Simulation summary

* Ag5TbBa2S6 (space group C2/m): r2SCAN shifted to the HSE06 gap (remark: 4f levels left out) theoretical absorption edge offset above Eg 0.26 eV, absorption threshold for vertical transitions at α = 10 μm⁻¹ 3.24 eV, direct contribution to the absorption coefficient at 589 nm 0.00 per μm, ideal solar cell efficiency for a 0.5 μm thick absorber with direct absorption only 10.6 %
* A15 AuTa3: PET-MAD-S 1.6 (machine-learned potential) V/N 17.7 Å3/atom; vs measured: volume 17.78 Å³/atom (diffraction)
* MoLiK2Cl6 (space group R-3m): r2SCAN+U+rVV10 DOS effective mass md* of the conduction band 2.3 m_e, effective density of states for electrons at room temperature 8.7e+19 cm⁻³, energy separation to the next conduction band of the same spin 0.12 eV, hole effective mass mp* 3.9 m_e, density-of-states mass md* for holes 4.1 m_e, hole effective density of states (Nv) at room temperature 2.1e+20 cm⁻³
* Cs2CO3 (space group P21/c): HSEsol theoretical direct gap Eg^dir 5.10 eV
* beta-acetonitrile (C2H3N) (space group Cmc21), under an applied pressure of 1 GPa: r2SCAN+D4 CBM effective mass 1.10 m_e
* IrTaGe (space group F-43m): HSE06 electron Fermi-surface complexity factor calculated with the HSE06 hybrid functional 3.2, minimum eigenvalue of the electron effective mass tensor at the HSE06 level 0.30 m_e, effective mass m* of electrons along the axis of largest mass from the HSE06 hybrid functional 0.30 m_e, minimum vertical separation between the two lowest conduction bands near the CBM (HSE06) 0.95 eV, assured electron Fermi-surface complexity factor Nv*K* at the HSE06 level 3.2, assured conduction-band density of states effective mass at the HSE06 level 0.64 m_e
* RaTiO3 (space group Pm-3m): r²SCAN (remark: doubtful: two programs disagree under PBEsol) ΔHf -3.27 eV per atom
* BaSrPtGe (space group R3m): r2SCAN+rVV10 hyperbolic spectral bandwidth Δ(ħω) 0.00 eV, avg. Im ε_inter for λ from 800 to 2500 nm 28